Simulation summary

Crystal	Symmetry	Case	Theory	Remark	Result	observed
I41/amd ScPO4(110) on P-1 CaGe2O5(10-1)	-	-	r²SCAN+rVV10	-	work of separation 1.48 J/m²; shortest distance across 2.05 Å; interface dipole 2.00 eV	-
Ag2Au2Al	Cmc21	-	DFT-r2SCAN	-	mean interband ε2 from 800 to 2500 nm 42	-
Sc$_3$Zr$_3$MnTe$_2$ (scandium zirconium manganese telluride)	P-62m	-	DFT-r2SCAN	-	states at the Fermi level per eV per atom of its element (Sc 3d) 0.84; states at the Fermi level per eV per atom of its element (Zr 4d) 0.67; states at the Fermi level per eV per atom of its element (Mn 3d) 0.25; states at the Fermi level per eV per atom of its element (Te 5s) 0.007; states at the Fermi level per eV per atom of its element (Te 5p) 0.036	-
intermetallic EuPdZn	Pnma	-	DFT-r2SCAN	-	formation energy -0.65 eV/atom	-
Rb2AgMgCl5	Cmc21	-	DFT-r2SCAN	-	r2SCAN gap without the coupling 3.47 eV	-
AlAsInSb	Pmmn	-	MS-PBEl	-	density of states within about 0.4 eV of the Fermi level 0.381 states/eV per atom	-
Sr2(CN2)Cl2	C2/m	-	DFT-r2SCAN	-	mean electron effective mass 0.51 m_e	-
Rh(001) on Al2O3(11−20) (corundum structure)	-	-	r²SCAN+rVV10	this method failed a lab check: a work of adhesion's change between two substrates	work of separation 1.67 J/m²; work of adhesion (at most twice the metal's surface energy) 1.67 J/m²; contact angle 117 degrees	-
RhSnS	P21/c	Rh vacancy, in the growth that favours it most	r²SCAN with HSE06 band edges	further charges may be stable	formation energy with Fermi level in mid gap 2.46 eV	-
Y$_2$Ga$_3$Si$_2$ (yttrium gallium silicide)	C2/m	-	DFT-r2SCAN	-	bulk modulus 82 GPa	-
intermetallic Ba$_2$SrAg$_6$	P-31m	neutral interstitial C atom, supercell of 27 atoms	DFT-r2SCAN	-	largest shift of a host atom 0.467 Å	-
Mn3Ga2O8	C2/m	-	DFT-HSE06	without scattering by spins	lattice thermal conductivity along a at 300 K by the Boltzmann equation in HSE06 9.00 W/(m K); lattice thermal conductivity along b at 300 K by the Boltzmann equation in HSE06 14.59 W/(m K); lattice thermal conductivity along c at 300 K by the Boltzmann equation in HSE06 8.10 W/(m K); mean lattice thermal conductivity with one isotope of each element at 300 K by the Boltzmann equation in HSE06 10.54 W/(m K); lattice thermal conductivity in its best direction at 300 K by the Boltzmann equation in HSE06 14.59 W/(m K)	-
GdFeB4	Pbam	-	DFT-r2SCAN	-	states at the Fermi level per eV per atom of its element (Gd 5d) 0.13; states at the Fermi level per eV per atom of its element (Gd 4f) 0.028; states at the Fermi level per eV per atom of its element (Fe 3d) 0.62; states at the Fermi level per eV per atom of its element (B 2p) 0.084	-
intermetallic Ca$_2$AgSn$_2$	C2/m	-	DFT-r2SCAN	-	permittivity at 633 nm (ε1) 8.5; permittivity at 633 nm (ε2) 23	-
Ta$_2$Ni$_3$S$_8$ (tantalum nickel sulfide)	Pbam	S vacancy defect, 4h site at (0.08, 0.36, 0.5)	r²SCAN with HSE06 band edges	further charges may be stable	zero phonon line (hole capture at charge 0) 0.64 eV; relaxation energy (hole capture at charge 0) 0.11 eV; mean phonon energy (hole capture at charge 0) 25 meV; lower bound on the Huang Rhys factor (hole capture at charge 0) 4.5; classical barrier to nonradiative capture (hole capture at charge 0) 0.62 eV; emission peak if radiative (hole capture at charge 0) 0.53 eV	-
intermetallic Ti$_3$Pd$_4$Au$_2$	P-1	-	DFT-r2SCAN	-	mean Bader charge (Ti) 1.52 e; mean Bader charge (Pd) -0.70 e; mean Bader charge (Au) -0.88 e	-
CsO$_6$Te$_2$	Fd-3m	-	DFT-r2SCAN	metallic, and in good metals electrons carry most of the heat	bulk over shear modulus 1.98; longitudinal sound speed 5.97 km/s; transverse sound speed 3.28 km/s; mean sound speed 3.65 km/s; Debye temperature 433 K; minimum lattice thermal conductivity 1.1 W/(m K)	-
intermetallic TiTaMn$_2$	Fm-3m	-	DFT-r2SCAN	-	net magnetic moment 0.15 μB/atom	-
Bi$_2$PdZrO$_6$ (bismuth palladium zirconium oxide)	C2	-	DFT-r2SCAN	-	elastic constant (C11) 142 GPa; elastic constant (C12) 57.0 GPa; elastic constant (C13) 71.5 GPa; elastic constant (C22) 143 GPa; elastic constant (C23) 137 GPa; elastic constant (C33) 219 GPa	-
L-FMg$_2$N	-	S incorporated on the N sublattice	r²SCAN with HSE06 band edges	further charges may be stable	transition level above valence band (+1/0) 3.56 eV; transition level below conduction band (+1/0) 0.04 eV	-
LiNbO3-type MgTiO3	R3c	-	DFT-PBEsol	-	volume 10.2 Å³/atom	MgTiO3 (R-3): volume 10.26 Å³/atom (diffraction)
B$_2$MgO$_4$	C2/c	-	DFT-r2SCAN	-	shear modulus 102 GPa; Young's modulus 253 GPa	-
Hg$_3$Mg$_2$SnTe$_8$Zn$_2$	C2	-	DFT-PBEsol	-	formation energy -0.32 eV/atom	-
C$_{10}$H$_8$Br$_2$I$_2$N$_2$Pd	P-1	-	rVV10	-	volume 15.5 Å³/atom	-
Ba$_3$P$_2$S$_8$(10-10) surface	P-3m1	terminated by half a layer of Ba over 2 S, from the bulk band edges	DFT-HSE06	-	surface electron affinity 2.60 eV	-
Ta8Al	I4/mmm	+1% biaxial strain in the (001) plane	DFT-PBEsol	-	lowest optical phonon at the zone centre (negative if imaginary) 56.63 cm⁻¹	-
Cu$_2$La$_2$O$_2$STe	P4mm	Te vacancy defect	r²SCAN with HSE06 band edges	-	transition level above valence band (+2/0) 0.43 eV; transition level below conduction band (+2/0) 1.87 eV	-
In$_2$HfS$_3$ (indium hafnium sulfide)	P2$_1$/m	-	DFT-r2SCAN	-	density 5.48 g/cm³; energy above competing phases 29 meV/atom; cohesive energy 4.45 eV/atom	-
intermetallic RuIr$_2$(10-10) surface	P-3m1	terminated by Ir over Ir	DFT-r2SCAN	-	work function 5.27 eV	-
clinopyroxene ZnSiO3	C2/c	-	DFT-r2SCAN	-	electrons per atom (filled shells, Zn 3d) 9.9; band centre from the valence band top (filled shells, Zn 3d) -3.92 eV; electrons per atom (filled shells, Si 3p) 0.9; band centre from the valence band top (filled shells, Si 3p) -4.61 eV; electrons per atom (filled shells, O 2p) 5.2; band centre from the valence band top (filled shells, O 2p) -2.88 eV	-
EuINa$_2$O$_6$	P2$_1$/c	-	DFT-r2SCAN	-	mean Bader charge (Na) 0.89 e; mean Bader charge (Eu) 2.14 e; mean Bader charge (I) 3.70 e; mean Bader charge (O) -1.27 e	-
K$_3$PdH$_3$ (potassium palladium hydride)	P4$_2$/mnm	-	DFT-HSE06	-	computed band gap 2.49 eV	-